With DFT (r2SCAN), we obtain for monoclinic aluminum niobate (uniaxial strain ∥ [010]: +1.5%) a mean atomic volume of 11.8 Å³ per atom.

Calculations on ZrVTe4 (space group P21/m) with r2SCAN+rVV10 yield a mean atomic volume of 27.2 Å³ per atom.

With DFT-LDA, we obtain for SrGaSn (space group P3m1) a mean atomic volume of 26.8 Å³ per atom. Experimentally, SrGaSn (P63/mmc) has a volume of 27.91 Å³/atom (diffraction).

With hybrid DFT (HSE06), we obtain for RbCsKCu3P2 (space group R-3m, rhombohedral) (superlattice, 2/2 stacking) a mean atomic volume of 26.8 Å³ per atom.

With DFT (r2SCAN), we obtain for Rb3Mg2SnF9 (space group P-3m1, trigonal) a mean atomic volume of 15.4 Å³ per atom.

Calculations on Zr3C2N (space group P-3m1, trigonal) with optB86b-vdW yield a mean atomic volume of 12.7 Å³ per atom.

With DFT (r2SCAN), we obtain for BaHg4F12 (space group Im-3m) a mean atomic volume of 19.9 Å³ per atom.

Calculations on SrZnIn (space group C2/m, monoclinic) with DFT (PBEsol) yield a mean atomic volume of 25.7 Å³ per atom.

Calculations on CoCuO4 (space group Cmmm, orthorhombic) with hybrid DFT (HSE06) yield a mean atomic volume of 9.2 Å³ per atom.

With DFT (r2SCAN), we obtain for germanium nitride (space group I-43d, cubic) a mean atomic volume of 11.3 Å³ per atom.

With DFT (r2SCAN), we obtain for SrAu2ZnGa2 (space group P-3m1, trigonal) a mean atomic volume of 20.7 Å³ per atom.

With DFT (r2SCAN), we obtain for La4PdGa12 (space group Im-3m) a mean atomic volume of 20.7 Å³ per atom.

Calculations on Fe4IrRhSi2 (space group P-4m2, tetragonal) with hybrid DFT (HSE06) yield a mean atomic volume of 12.4 Å³ per atom.

With DFT (r2SCAN), we obtain for L21 Pd2MnSn a mean atomic volume of 16.3 Å³ per atom. Experiment gives it a volume of 16.25 Å³/atom (diffraction).

With rVV10, we obtain for W4S3Se5 (space group P3m1, trigonal) ((0001) in-plane biaxial strain of -2.4%) a mean atomic volume of 19.6 Å³ per atom.

Calculations on CsNpF6 (space group R-3, rhombohedral) with DFT (r2SCAN) yield a mean atomic volume of 19.2 Å³ per atom.